Calculated properties

hexagonal ordered Si0.5Ge0.5 (P-6m2, No. 187), (10-10) plane strained biaxially by +1.5% by HSE06 hybrid DFT (remark: without LO-TO splitting) -> highest Γ-point phonon frequency 459 cm-1 [measured: Si0.5Ge0.5 (diamond-type random alloy, Fd-3m): highest zone-centre phonon 490 cm⁻¹ (film, 300 K, Raman scattering)]